Simulation summary

According to TM, Sc4GaAlN6 (No. 38) has a volume of 10.7 Å³/atom. According to r2SCAN+rVV10, ZrS3 (zirconium trisulphide) (No. 11) has a volume of 20.9 Å³/atom. According to HSE06, Ba2SrO3 (No. 71) has a volume of 19.8 Å³/atom. According to PBEsol, LuAsO4 (lutetium orthoarsenate) (No. 125) has a volume of 11.0 Å³/atom. Experimentally, LuAsO4 (I41/amd) has a volume of 12.53 Å³/atom (diffraction). At the r2SCAN level, Au3InSn (No. 11) shows a volume of 21.3 Å³/atom. At the r2SCAN+U+rVV10 level, NaMnBr5 (P-1) shows a volume of 27.5 Å³/atom. At the r2SCAN+SOC level, Al2Ga2N2PAs (Fmm2) shows a volume of 15.6 Å³/atom. According to r2SCAN+rVV10, C12H10CoN2O6 (No. 15) has a volume of 8.9 Å³/atom. At the MEAM (force field) level, rocksalt aluminium nitride (+1% equibiaxial strain in (001)) shows a volume of 8.7 Å³/atom. Experiment gives unstrained AlN (P63mc) a volume of 10.43 Å³/atom (diffraction). According to PBEsol, Ba2SrSb2 (P-3m1) has a volume of 41.0 Å³/atom. At the r2SCAN level, Y2SnC (No. 166) shows a volume of 22.5 Å³/atom. According to PBEsol, CdIn2Se4 (P-42m) has a volume of 28.3 Å³/atom. According to HSE06, Po3TeO8 (No. 206) has a volume of 15.0 Å³/atom. At the r2SCAN level, Na4SrLa3V6W2O24 (No. 5) shows a volume of 11.4 Å³/atom. At the r2SCAN level, SmAgUO5 (No. 14) shows a volume of 14.7 Å³/atom. According to r2SCAN, BaP3 (No. 12) has a volume of 25.0 Å³/atom.